{"compound": "Sr3Ca", "space_group": "Pm-3m, cubic", "method": "PBEsol", "incompressibility [GPa]": 13}
{"compound": "Te6O11Cl2", "space_group": "P21, monoclinic", "method": "r2SCAN", "volume per atom [A^3/atom]": 17.7, "lab value": "Te6O11Cl2 (P21/m): volume 16.12 Å³/atom (diffraction)"}
{"compound": "Ag2Fe4Se2S5", "space_group": "C2, monoclinic", "method": "r2SCAN", "volume per atom [A^3/atom]": 21.9}
{"compound": "RbK4Cl5", "space_group": "Pmmn, orthorhombic", "method": "r2SCAN+rVV10", "formation enthalpy [eV per atom]": -2.25}
{"compound": "LiNbPtZn", "space_group": "F-43m, cubic", "method": "r2SCAN", "density ρ [g/cm³]": 10.29, "energy above the lowest-energy combination of other phases [meV atom⁻¹]": 24, "cohesive energy of the solid [eV per atom]": 4.31}
{"compound": "CaCoF4", "space_group": "I41/a, tetragonal", "system": "double counting: following, kelvin: 600", "method": "PBEsol+DMFT at 600 K, paramagnetic", "paramagnetic bandgap E_g calculated with DMFT [eV]": 7.7, "largest long-lived local moment of the paramagnet along a single axis from dynamical mean-field theory [μB]": 2.9, "maximum DMFT instantaneous local moment √⟨m_z²⟩ [μB]": 2.95}
{"compound": "indium (In)", "system": "(0001)-oriented film, about 14 Å thick, with aluminum in place of the outermost indium", "method": "LDA", "calculated band gap E_g [eV]": 0.00}
{"compound": "Zn16OS15", "space_group": "I-43m", "system": "(110) surface, another cut", "method": "r2SCAN", "surface energy σ [J m-2]": 1.34}
{"compound": "PbCl2-type BaBrCl", "space_group": "Pnma", "method": "r2SCAN+rVV10", "density ρ [g/cm³]": 4.54, "energy above the lowest-energy combination of other phases [meV atom⁻¹]": -21, "cohesive energy of the solid [eV per atom]": 4.50, "lab value": "BaBrCl (Pnma): density 4.5 g/cm³ (Eu-doped)"}
{"compound": "BaNiGe", "space_group": "Pnma, orthorhombic", "system": "(100) surface plane, spin-paired calculation", "method": "r2SCAN", "WF [eV]": 2.70}
{"compound": "4H-germanium", "space_group": "P63/mmc, hexagonal", "method": "PET-OMAD-S (machine-learned potential)", "incompressibility [GPa]": 62, "lab value": "Ge (diamond cubic, Fd-3m): bulk modulus 77 GPa"}
{"compound": "NaSbI4", "space_group": "C2/m, monoclinic", "method": "r2SCAN", "hole effective mass in the heaviest direction [mₑ]": 2.54, "separation ΔE between the top valence band and the next lower band at the hole band edge [eV]": 0.22, "closest approach in energy of the next band to the lowest conduction band in the vicinity of the CBM [eV]": 0.45, "minimum VB1–VB2 splitting over states near the VBM [eV]": 0.03, "energy separation between the CBM and the opposite-spin conduction band edge [eV]": 0.00, "magnitude of the exchange splitting of the valence band edge [eV]": 0.00}
{"compound": "Sr2MgO2Cl2", "space_group": "P21/m", "method": "r2SCAN+rVV10", "volume per atom [A^3/atom]": 19.0}
{"compound": "LuAgSe2", "space_group": "I41md, tetragonal", "method": "r2SCAN+rVV10", "remark": "without LO-TO splitting", "highest Γ-point phonon frequency [cm-1]": 189}
{"compound": "PbSnI4", "system": "sheet", "method": "PBE", "ionization potential (IP) [eV]": 6.07}
{"compound": "CoVO3(PO4)", "space_group": "P21, monoclinic", "method": "r2SCAN+U", "formation enthalpy [eV per atom]": -1.82}
{"compound": "rock-salt scandium arsenide", "space_group": "Fm-3m, cubic", "system": "+2.4% (001) biaxial strain, out-of-plane dimension fixed", "method": "PBEsol", "lowest optical phonon frequency at Γ (imaginary shown as negative) [cm-1]": 214.1, "basal-plane ρ_e-ph at 300 K [uOhm cm]": 18.41, "ρ_ph(300 K) along c [uOhm cm]": 15.79, "λ_e-ph": 0.126, "electron mean free path λ (300 K) [nm]": 24.65, "lab value": "unstrained ScAs (Fm-3m): resistivity 219 μΩ cm (powder, 300 K, four-lead)"}
{"compound": "LaZn3N3", "space_group": "P63/m", "method": "HSE06", "volume per atom [A^3/atom]": 14.8}
{"compound": "B2 CoAl", "space_group": "Pm-3m", "method": "optB86b-vdW", "volume per atom [A^3/atom]": 11.4}
{"compound": "RbCd2", "space_group": "P63/mmc, hexagonal", "system": "temperature: 100", "method": "PET-OMAD, anharmonic (SCPH), on a structure that the potential relaxed and DFT didn't", "minimum static SCPH frequency in the supercell at 100 K with a machine-learning interatomic potential [cm-1]": 14, "lowest cell-doubling ω_static (SCPH, 100 K, MLIP) [cm-1]": 16, "static frequency of the lowest Γ-point optical phonon at 100 K from SCPH with a machine-learned potential [cm-1]": 37, "lattice anharmonicity σ for thermal plus zero-point displacements at 100 K by SCPH with a machine-learning force field": 0.46, "V(100 K) from SCPH with an ML potential [A^3/atom]": 31.13, "vibrational free energy F_vib at T = 100 K (SCPH, ML potential) [meV atom⁻¹]": -3.8}
{"compound": "arsenic-doped ZnTe with a dopant concentration of 10^20.1 cm⁻³, grown at 1000 °C and anion share 0.1", "method": "VASP (PBEsol with hybrid band edges)", "common logarithm of the number of holes per cubic centimeter": 19.86, "thermal ionisation energy of the acceptor [eV]": 0.0495, "log10 of the compensating charge density in e/cm³": 19.7, "supersaturation Δμ [eV]": 0.175}
{"compound": "TiIn2", "space_group": "P4/mmm, tetragonal", "method": "PBEsol", "magnetization M [Bohr magnetons per atom]": 0.16}
{"compound": "InSbSe2", "space_group": "I4/mcm, tetragonal", "method": "LDA", "volume per atom [A^3/atom]": 24.9}
{"compound": "LaPdGe", "space_group": "Imm2", "method": "PBEsol", "mean linear thermal expansion coefficient at 300 K (full QHA, PBEsol) [×10⁻⁶ K⁻¹]": 28.1, "PBEsol thermal expansion mode cancellation ratio −α_neg/α_pos at 300 K [%]": 0.0}